Reported measurements

As measured, LaFeAsO (tetragonal ZrCuSiAs-type, P4/nmm, 8 atoms per cell, diffraction) is found to have a cell volume V of 142.3 Å³.
Tm2S3 (θ, Mn2O3 type, Ia-3, 80 atoms per cell) was studied experimentally, and its cell volume V equals 1929 Å³.
PuB4 (UB4 type, P4/mbm, Z = 4) was studied experimentally, and its cell volume V equals 202.3 Å³.
As measured, LiGa (Fd-3m, 16 atoms per cell, diffraction) is found to have a cell volume V of 237.8 Å³.
As measured, LaCuSn (P63/mmc, Z = 2, powder and single-crystal XRD) is found to have a cell volume V of 148.7 Å³.
C3H6As4O3 (P212121, 64 atoms per cell, 150 K, diffraction) was studied experimentally, and its cell volume V equals 828.5 Å³.
H12PdC4N2O10 (P21/c, 58 atoms per cell, 298 K, diffraction) was studied experimentally, and its cell volume V equals 561.9 Å³.
As measured, LaS (rock-salt, Fm-3m, Z = 4) is found to have a cell volume V of 199.2 Å³.
Hg3Se2Br2 (C2/m, Z = 8, diffraction) was studied experimentally, and its cell volume V equals 1612 Å³.
As measured, Rb3Sb (Na3As type, P63/mmc, 8 atoms per cell) is found to have a cell volume V of 382.7 Å³.
Ti4Ni2C (Fd-3m, 112 atoms per cell, 296 K, single-crystal X-ray diffraction) was studied experimentally, and its cell volume V equals 1452 Å³.
As measured, Sr2NCl (R-3m, hexagonal axes, Z = 3, powder diffraction) is found to have a cell volume V of 273.7 Å³.